Computed values

AgPd2Ni (P4/mmm, No. 123) by DFT-r2SCAN → magnetization M 0.0 Bohr magnetons per atom
InAgSeTe (Cc, No. 9) by r2SCAN+rVV10 (remark: doubtful: it includes the strain energy of another functional's geometry) → ΔEf -0.4 eV/atom
Ba2NdSbO6 (R-3), at 300 K by DFT-r2SCAN → third- to second-order force ratio F3/F2 in percent at classical thermal displacements 14, percent of heat-carrying phonon scattering due to four-phonon processes 26, wave-like tunneling share of κL in percent 26
NpKRb2F8 (I-4m2, No. 119) by DFT-r2SCAN → electron effective mass for density of states calculations 21 m0, effective density of states in the conduction band at 300 K 2.4e+21 cm^-3, spacing of the two lowest conduction bands in the spin channel of the CBM 0.34 eV, absolute energy difference between the majority- and minority-spin conduction band edges 1.31 eV, density of states effective mass of holes 32 m0, hole effective density of states (Nv) at 300 K 4.5e+21 cm^-3
Bi2Lu6O (Fm-3m, No. 225) by DFT-r2SCAN → average volume per atom 24 A^3/atom
Pd6Ni2Mn (C2/m, No. 12) by r2SCAN with spin–orbit coupling → Ni orbital magnetic moment (spin quantization axis along b) 0.073 μB
Zn3Co2Y4 (P2/m, No. 10) by DFT-r2SCAN → worst-axis ρ0λ 28.7 ×10⁻¹⁶ Ω m², spin polarization P of the electric current 37 %
NiAs-type TiTe (P63/mmc) by DFT-r2SCAN → average volume per atom 21 A^3/atom [lab value: volume 20.34 Å³/atom (diffraction)]